Computed values

FePt4Zn3 (Pmma); DFT-r2SCAN; ρλ along the worst axis 20.6 ×10⁻¹⁶ Ω m²; degree of transport spin polarisation 51 %
Hf1 Mn2 W1 (P4/mmm, No. 123); DFT-r2SCAN; hafnium 5d density of states at the Fermi energy per eV per hafnium atom 0.14; tungsten 5d density of states at the Fermi energy per eV per tungsten atom 0.16; manganese 3d density of states at the Fermi energy per eV per manganese atom 0.23
CsCl-type cesium auride; B3LYP; calculated band gap 2.0 eV; vs experimental value: optical gap = 2.6 eV (optical absorption)
Cr1 O6 Y3 (R-3, No. 148), at 600 K; r2SCAN+U; lattice thermal conductivity κL of an individual 100 nm crystallite along the a axis 4.4 W/mK; lattice thermal conductivity κL of an individual 100 nm crystallite along the b axis 4.4 W/mK; c-axis κph within one 100 nm crystallite 3.5 W/mK